DFT results

Formula & Symmetry & System & Method & Remark & Result & observed \\
\hline
X2-Sc2SiO5 & - & - & r²SCAN, quasi-harmonic to first order, at constant pressure, with the electrons' part, if any & - & heat capacity at constant pressure at 300 K by r2SCAN 139.2 J/(mol K) & - \\
CoNiInSb & P21 & (100) surface, 4.9 Å film & PBEsol+DMFT & - & electronic heat capacity coefficient γ 33.384 mJ/(mol K²) & - \\
orthorhombic RuB2 & - & - & PBEsol+DMFT & - & electronic heat capacity coefficient γ 1.461 mJ/(mol K²) & Sommerfeld coefficient 1.65 mJ/(mol K²) (from 0.085 to 3 K, from the heat capacity, on a polycrystal) \\
CaMgNi & Pnma & - & r2SCAN & - & energy above hull 67 meV/atom; cohesive energy 2.88 eV/atom; states at Fermi level 0.45 per eV per atom; unenhanced Sommerfeld coefficient 3.15 mJ/(mol K²); density 3.25 g/cm³ & - \\
FeCu2In4 & I4/mmm & - & PBEsol+DMFT & not the ground state & electronic heat capacity coefficient γ 58.639 mJ/(mol K²) & - \\
CrSnS3 & P21/m & - & r²SCAN+rVV10 & - & energy above hull 76 meV/atom; cohesive energy 4.00 eV/atom; states at Fermi level 0.07 per eV per atom; unenhanced Sommerfeld coefficient 0.85 mJ/(mol K²); density 4.35 g/cm³; formation energy with spin-orbit coupling -0.711 eV/atom & - \\
AsP5 & Cm & - & r²SCAN+rVV10 & - & vibrational entropy (50 K) 13.8 J/(mol K); vibrational entropy (100 K) 43.8 J/(mol K); vibrational entropy (200 K) 103.2 J/(mol K); vibrational entropy (298 K) 150.6 J/(mol K); vibrational entropy (600 K) 246.0 J/(mol K); vibrational entropy (1000 K) 321.0 J/(mol K) & - \\
farringtonite Mg3(PO4)2 & P21/c & - & r2SCAN & - & isochoric heat capacity (50 K) 20 J/(mol K); isochoric heat capacity (100 K) 72 J/(mol K); isochoric heat capacity (200 K) 156 J/(mol K); isochoric heat capacity (298 K) 208 J/(mol K); isochoric heat capacity (600 K) 280 J/(mol K); isochoric heat capacity (1000 K) 306 J/(mol K) & heat capacity 213.47 J/(mol K) (298 K) \\
In3Se2 & R-3m & - & r²SCAN+rVV10, harmonic, at constant volume & - & harmonic heat capacity at 298 K by r2SCAN 122.5 J/(mol K) & - \\
Na3GaS3 & P21/c & - & r2SCAN & - & isochoric heat capacity (50 K) 51.8 J/(mol K); isochoric heat capacity (100 K) 107.8 J/(mol K); isochoric heat capacity (200 K) 149.1 J/(mol K); isochoric heat capacity (298 K) 161.7 J/(mol K); isochoric heat capacity (600 K) 171.5 J/(mol K); isochoric heat capacity (1000 K) 173.6 J/(mol K) & - \\
CrIrCo2(001) surface & Cmcm & 6.0 Å film & PBEsol+DMFT & - & electronic heat capacity coefficient γ 22.436 mJ/(mol K²) & - \\
LiCa2PdN & P4/mmm & - & r2SCAN & - & energy above hull 71 meV/atom; cohesive energy 3.60 eV/atom; states at Fermi level 0.017 per eV per atom; unenhanced Sommerfeld coefficient 0.20 mJ/(mol K²); density 3.77 g/cm³ & - \\
AuAl2 with 1/7 of the Au sublattice occupied by Pt and 4/14 of the Al sublattice by Zn & - & - & r2SCAN & - & volume change on forming from the elements 12.0 %; heat of formation -0.458 eV/atom; energy above competing phases 0.016 eV/atom & - \\
SnGeO4 & Pbcn & - & PET-MAD, harmonic, at constant volume, on a structure that the potential relaxed and DFT didn't & - & harmonic heat capacity at 298 K by a learned potential 105.6 J/(mol K) & - \\
Re3P4 & C2/m & - & r2SCAN & - & vibrational entropy (50 K) 8.4 J/(mol K); vibrational entropy (100 K) 39.2 J/(mol K); vibrational entropy (200 K) 109.9 J/(mol K); vibrational entropy (298 K) 165.9 J/(mol K); vibrational entropy (600 K) 279.3 J/(mol K); vibrational entropy (1000 K) 366.1 J/(mol K) & - \\
YPt6Ga4 & P-6m2 & - & r2SCAN & - & energy above hull 8 meV/atom; cohesive energy 5.37 eV/atom; states at Fermi level 0.43 per eV per atom; unenhanced Sommerfeld coefficient 11.2 mJ/(mol K²); density 14.21 g/cm³; formation energy with spin-orbit coupling -0.824 eV/atom & - \\